When YTlS2 (R-3m) is calculated with PET-OMAD-S (machine-learned potential), the compression modulus is 50 GPa.

We ran r²SCAN+rVV10 on CsTiBr3 (Pm-3m) and found that its cell volume per atom is 30.9 Å³/atom. In the lab, CsTiBr3 (P63/mmc) shows a volume of 32.27 Å³/atom (diffraction).

When BeP2N4 (Fd-3m) (temperature: 300, bands: hse06, carriers: electrons, doping: 19) is calculated with perturbation theory (r²SCAN), the electronic contribution to the dielectric constant as entered in AMSET is 5.0.

We ran r2SCAN on BaPaRhIr (Pmmn) and found that its crystal density is 10.39 g/cm3, its cohesion energy is 5.92 eV/atom and its N(E_F) is 0.94 per eV per atom.

When Rb2PbCl6 (Fm-3m) is calculated with r²SCAN+rVV10, the E_f is -1.63 eV/atom. In the lab, it shows a formation enthalpy of -1293 kJ/mol, or -1.489 eV/atom (single crystal, 298 K).

We ran PBEsol on rock-salt PbSe (+1.2% uniaxial strain along [001]) and found that its computed VBM–CBM gap is 0.20 eV. As measured, unstrained PbSe (Fm-3m) has a band gap of 0.27 eV (approximate).

We ran HSE06 on LiCaAlP2 (Cmc2_1) and found that its E_f is -1.01 eV/atom.

We ran PBEsol on Ni3HgBiS2 (R-3m) and found that its magnetization M is 0.00 μ_B/atom.

We ran PBE on Mo3Be (Pm-3n) and found that its crystal density is 8.70 g/cm3, its energy above the convex hull of competing phases is 117 meV atom⁻¹, its cohesion energy is 5.67 eV/atom and its N(E_F) is 0.82 per eV per atom. In experiments on it, the density is 8.425 g/cm³ (X-ray density).

We ran DD-r²SCANH with spin-orbit coupling on Ba2ZnN2 (I4/mmm) and found that its E_g^dir − E_g (DD-r2SCANH) is 0.08 eV.

When TaVNi2B6 (Amm2) is calculated with r2SCAN, the crystal density is 8.25 g/cm3, the cohesion energy is 6.44 eV/atom and the N(E_F) is 0.43 per eV per atom.

We ran r²SCAN+rVV10 on Li3FeF6 (R-3) and found that its cell volume per atom is 10.2 Å³/atom.

When rutile OsO2 is calculated with r2SCAN, the E_f is -1.05 eV/atom. Experiment gives it a formation enthalpy of -295.8 kJ/mol, or -1.022 eV/atom (298.15 K, solid-electrolyte emf with DSC heat capacity).

When ScTaO4 (I-4m2) (-3% uniaxial strain along [100]) is calculated with GLLB-SC, the harmonic mean of the directional hole effective masses is 2.500 m_0.

When Sr2ReTcO6 (Fm-3m) is calculated with r2SCAN, the maximum on-site magnetic moment is 1.39 μ_B and the magnetization is 0.00 T.

When NiAs-type NiTe (P6_3/mmc) (-0.5% biaxial strain in the (0001) plane) is calculated with MACE-MPA-0 (machine-learned potential) (remark: without LO-TO splitting), the ω_max(Γ) is 193 cm-1.